Simulation summary

* AgGa (R-3m): r2SCAN resistivity times mean free path along worst axis 10.6 ×10⁻¹⁶ Ω m²
* Rb2La2US6 (C2/m, no. 12): r2SCAN+rVV10 shifted to the HSE06 gap refractive index at 589 nm (perpendicular to the ab plane) 1.97, refractive index at 589 nm (at 9° from a) 2.15, refractive index at 589 nm (nearly perpendicular to the ac plane) 2.15
* In4AsP3 (P-43m, no. 215), holes in the valence band: r2SCAN with spin–orbit coupling (remark: The undoped crystal's own electrons and holes change the coefficient by 10 μV/K or more up to 10¹⁸ per cm³ at 900 K, and the second set's often at heavier doping and lower temperature too. Those values hang on the gap, and on giving electrons and holes the same relaxation time. r2SCAN usually makes a gap too narrow. HSE06 gives these bands a gap of 1.10 eV) Seebeck coefficient at 300 K (doping 1e+18 per cm³) 482 μV/K, Seebeck coefficient at 300 K (doping 1e+19 per cm³) 289 μV/K, Seebeck coefficient at 300 K (doping 1e+20 per cm³) 134 μV/K, Seebeck coefficient at 300 K (doping 1e+21 per cm³) 45 μV/K
* Ba5YTe6 (C2/m, no. 12): r2SCAN+rVV10 plasma frequency 2.17 eV, rms Fermi velocity 5.27 ×10⁵ m/s, resistivity times mean free path 56.6 ×10⁻¹⁶ Ω m², lowest plasma frequency 1.99 eV, highest plasma frequency 2.44 eV, resistivity times mean free path along best axis 45.7 ×10⁻¹⁶ Ω m²
* CsKSiSeS2 (C2/m): r2SCAN+rVV10 mean on site force constant (Cs) 32 N/m, mean on site force constant (K) 26 N/m, mean on site force constant (Si) 286 N/m, mean on site force constant (Se) 111 N/m, mean on site force constant (S) 134 N/m
* C18H17IO3 (P21, no. 4): HSE06 calculated band gap 2.73 eV
* Fe6CoGe (R-3m, no. 166), double counting: fixed, bands: r2scan, kelvin: 600: r2SCAN+DMFT at 600 K with a fixed double counting, paramagnetic paramagnet's gap by DMFT 0.0 eV, paramagnet's largest lasting local moment along one axis by DMFT 2.30 μB, largest instantaneous local moment along one axis by DMFT 2.60 μB
* HoMoB4 (Pbam, no. 55): a photovoltaic cell's simulation (drift-diffusion, with HSE06's gap and AMSET on r2SCAN's bands) cell efficiency under the laser at 638 nm 1.8 %, fill factor under the laser at 638 nm 40 %, short-circuit current per watt under the laser at 638 nm 515 mA/W, open-circuit voltage under the laser at 638 nm 0.09 V
* Nb2O2(SO4)3 (Pna21, no. 33), N_{O} defect, site at 0.21 0.47 0.04, multiplicity 4, Wyckoff letter a: r2SCAN with HSE06 band edges (remark: further charges may be stable) zero phonon line (electron capture at charge 0) 2.42 eV, relaxation energy (electron capture at charge 0) 1.28 eV, mean phonon energy (electron capture at charge 0) 83 meV, lower bound on the Huang Rhys factor (electron capture at charge 0) 15.4, classical barrier to nonradiative capture (electron capture at charge 0) 0.25 eV, emission peak if radiative (electron capture at charge 0) 1.14 eV
* Sn4GeSe10 (P-3m1, no. 164), Li_{i} (q = 0) defect, simulation box of 45 atoms: TASK calculated widest gap near the Fermi level 0.669 eV, calculated gap between filled and empty levels 0.000 eV
* C12H12CdO6 (C2/c, no. 15): r2SCAN+rVV10 elastic constant (C11) 47.8 GPa, elastic constant (C12) 15.1 GPa, elastic constant (C13) 10.2 GPa, elastic constant (C22) 22.9 GPa, elastic constant (C23) 12.0 GPa, elastic constant (C33) 18.4 GPa
* SiTe (Pnma, no. 62): r2SCAN+D4 calculated band gap of a free layer 0.40 eV
* MoGe3P5 (P-3m1): r2SCAN+rVV10 density 4.34 g/cm³, energy above competing phases 74 meV/atom, cohesive energy 4.15 eV/atom, states at Fermi level 0.03 per eV per atom
* AgInS2 (Pmn21): HSE06 calculated least direct gap 0.21 eV, calculated band gap with spin-orbit coupling 0.15 eV, calculated least direct gap with spin-orbit coupling 0.21 eV [measured: AgInS2 (chalcopyrite, I-42d): band gap = 1.87 eV (300 K), band gap = 1.9 eV (298 K, low-temperature form)]
* Li3MnTeO6 (C2, no. 5): r2SCAN+U shifted to the HSE06 gap onset of direct absorption at 1 per μm 3.60 eV, calculated onset above band gap 0.02 eV, onset of direct absorption at 10 per μm 4.65 eV, direct absorption at 589 nm 0.00 per μm, efficiency of an ideal solar cell 0.5 μm thick by direct absorption 0.7 %
* monoclinic ZrO2 (P21/c), F on O's site next to interstitial F: HSE06 (remark: F_O–F_i(+2) can rearrange into a lower defect; F_O–F_i can rearrange into a lower defect; shallow levels aren't counted) highest stable charge 2 e
* wurtzite BAs (P63mc), holes: r2SCAN with spin–orbit coupling highest power factor over relaxation time (with a coefficient of at least 100 microvolt per K, 300 K) 3.3 ×10¹⁰ W/(m K² s), highest power factor over relaxation time (with a coefficient of at least 100 microvolt per K, 900 K) 26 ×10¹⁰ W/(m K² s)
* tetragonal double perovskite Sr2CdWO6: r2SCAN shifted to the HSE06 gap onset of direct absorption at 1 per μm 4.82 eV, calculated onset above band gap 0.18 eV, onset of direct absorption at 10 per μm 4.94 eV, direct absorption at 589 nm 0.00 per μm, efficiency of an ideal solar cell 0.5 μm thick by direct absorption 0.0 %
* Ti2TeSe6 (C2/m, no. 12): r2SCAN with spin–orbit coupling (remark: The undoped crystal's own electrons and holes change the coefficient by 10 μV/K or more up to 10¹⁹ per cm³ at 300 K, up to 10²⁰ at 600 K and up to 10²⁰ at 900 K, and the second set's often at heavier doping and lower temperature too. Those values hang on the gap, and on giving electrons and holes the same relaxation time. r2SCAN usually makes a gap too narrow. HSE06 gives these bands a gap of 0.38 eV) undoped conductivity over relaxation time (third, 300 K) 0.17 ×10¹⁸ per Ω m s, undoped conductivity over relaxation time (third, 600 K) 0.76 ×10¹⁸ per Ω m s, undoped conductivity over relaxation time (third, 900 K) 1.6 ×10¹⁸ per Ω m s
* Pb4HgSTe4 (R-3m, no. 166): PET-OMat-S (machine-learned potential) energy of formation -0.34 eV per atom
* H-terminated diamond (111)/Ni2B interface: r2SCAN with HSE06 band edges (remark: this method failed its lab check) electron barrier 4.34 eV, hole barrier 0.95 eV
* ZrWB2 (Amm2, no. 38): r2SCAN energy of formation -0.65 eV per atom
* Cu2MgSe2 (P21): r2SCAN energy above hull 104 meV/atom, cohesive energy 3.49 eV/atom, density 4.84 g/cm³
* PbGaCl3 (C2/m, no. 12): r2SCAN+rVV10 shifted to the HSE06 gap refractive index at long wavelengths 2.08, electronic permittivity 4.34, refractive index at 589 nm 2.17, birefringence at long wavelengths 0.034, birefringence at 589 nm 0.045, Abbe number 18
* Tl2SrTiSe4 (P21212, no. 18): r2SCAN+rVV10 volume 29.3 Å³ per atom
* Mg2In (P-62m, no. 189): r2SCAN permittivity at 633 nm (ε1) -32, permittivity at 633 nm (ε2) 35
* RbKH2Br4 (I422): r2SCAN+rVV10 hole mass (in the ab plane) 0.91 m_e, hole mass (along c) 15 m_e
* Hg(PF6)I (P1, no. 1): r2SCAN+rVV10 electron mass within layers 0.36 m_e, electron density of states mass 0.80 m_e, effective density of conduction states at 300 K 1.8e+19 per cm³, distance to the next conduction band 4.50 eV, hole mass 4.4 m_e, hole mass within layers 2.9 m_e
* TlIO4 (I41/a, no. 88): HSE06 calculated band gap 3.18 eV
* Cs2SnI2Br4 (I4/mmm, no. 139): HSE06 calculated band gap 1.55 eV [measured: Cs2SnI2Br4 (alloy, Fm-3m): band gap = 1.63 eV (film, from diffuse reflectance spectra)]
* Mg2Ga2SeS4 (P-3m1, no. 164): r2SCAN+rVV10 quadrupole coupling size (Ga) 28.8 MHz, highest NQR line (Ga) 14.4 MHz, field gradient Vzz (Se) 4.64 ×10²¹ V/m², field gradient's asymmetry (Se) 0.00
* Ce4O3Cl4 (Pmm2): r2SCAN+U electron mass (along a) 1.9 m_e, electron mass (along b) 2.1 m_e, electron mass (along c) 17 m_e